First-principles data

According to r²SCAN, the rhombohedral ordered PbS₀.₅Te₀.₅ (112̄0) surface in R3m (8.5 Å film) has a surface ionization energy of 4.92 eV.
At the r²SCAN level, the beta-LaSc₃B₄O₁₂ (112̄3) surface in R32 (top layer 2 O, then B, a half layer of Sc, a half layer of O, a half layer of O, Sc, a half layer of B, O, a half layer of O and O, from the bulk band edges) shows a surface ionization energy of 6.65 eV.
According to r2SCAN+rVV10, the orthorhombic CdKCl₃ (100) surface in Pnma (top layer Cl, then K, from the bulk band edges) has a surface ionization energy of 7.62 eV.
According to r²SCAN, the triclinic N₂H₇Zn₄P₃O₁₂ (011̄) surface in P1̄ (top layer H (out of H₂O), then O, HO (out of H₂O) and N, from the bulk band edges) has a surface ionization energy of 6.80 eV.
At the HSE06 level, the orthorhombic Ag₃NaO₂ (010) surface in Ibam (top layer a half layer of Ag, then O, from the bulk band edges) shows a surface ionization energy of 5.71 eV.
At the HSE06 level, the hexagonal Y₂O₃ (101̄1) surface in P3̄m1 (top layer a half layer of O, then Y, from the bulk band edges) shows a surface ionization energy of 6.84 eV.
According to HSE06, the monoclinic Au₂ZnF₈ (010) surface in P2₁/c (top layer F, then AuF₂ (out of AuF₃), F (out of AuF₃) and Zn, from the bulk band edges) has a surface ionization energy of 9.88 eV.
According to r2SCAN+rVV10, the (10-12) surface of BaPdTe in P63/mmc (ending in PdTe over 2 Ba, from the bulk band edges) has a surface ionization energy of 2.92 eV.
At the HSE06 level, the AlDyO₃ perovskite (001) surface (10.3 Å film) (remark: doubtful) shows a surface ionization energy of 7.14 eV.
At the HSE06 level, the (100) surface of Zn3Mo2O9 in P21/m (ending in O over Mo, from the bulk band edges) shows a surface ionization energy of 8.69 eV.
According to HSE06, the tetragonal GaCuSr₂O₃S (101) surface in P4/nmm (top layer O, then Ga, from the bulk band edges) has a surface ionization energy of 4.49 eV.
At the HSE06 level, the orthorhombic Mg₇Ba₆F₂₆ (011) surface in Immm (top layer 2 F (out of BaF₂), then 2 Mg, from the bulk band edges) shows a surface ionization energy of 9.69 eV.
According to HSE06, the rhombohedral Bi₆SeO₁₂ (213̄4) surface in R3̄ (top layer 2 O, then 3 O, from the bulk band edges) has a surface ionization energy of 6.11 eV.
According to r2SCAN+rVV10, the rhombohedral SnS₂ (0001) surface in R3̄m (top layer S, then Sn, from the bulk band edges) has a surface ionization energy of 6.96 eV. In experiments on SnS2 (P-3m1), the surface ionisation energy is 6.44 eV (single crystal, 300 K, slight surface contamination, possible band bending, XPS).
According to r2SCAN+rVV10, the wurtzite BP (101̄0) surface in P6₃mc has a surface ionization energy of 5.07 eV.
At the SOGGA level, the orthorhombic Zn₂MgS₂Se (100) surface in Imm2 (11.7 Å film) shows a surface ionization energy of 5.89 eV.
According to r²SCAN, the (001) surface of Ag2B2Se3S in C2 (ending in Se over B, from the bulk band edges) has a surface ionization energy of 5.72 eV.
At the HSE12 level, the trigonal SnHgS (112̄0) surface in P3m1 (9.9 Å film) shows a surface ionization energy of 5.08 eV.
At the r²SCAN level, the tetragonal Ca₃BN₃ (110) surface in P4/mmm (top layer Ca₃BN₃, then Ca₃BN₃, from the bulk band edges) shows a surface ionization energy of 2.56 eV.
At the HSE06 level, the trigonal AlInPSb (112̄0) surface in P3m1 (6.3 Å film) shows a surface ionization energy of 5.45 eV.
At the PBEsol level, the (11-20) surface of KNaHg2Br6 in R-3 (3.6 Å film) shows a surface ionization energy of 6.47 eV.
According to r2SCAN+rVV10, the hexagonal WCaN₂ (0001) surface in P6₃/mmc has a surface ionization energy of 3.27 eV.
According to HSE06, the monoclinic ErO₂H₂Cl (101̄) surface in P2₁/m (top layer O, then H, from the bulk band edges) (remark: 4f levels left out) has a surface ionization energy of 7.32 eV.
At the r2SCAN+rVV10 level, the hexagonal WS₂ (0001) surface in P6̄m2 (top layer S, then W, from the bulk band edges) shows a surface ionization energy of 5.53 eV. In experiments on WS2 (R3m), the surface ionisation energy is 5.74 eV (film, 1 layer).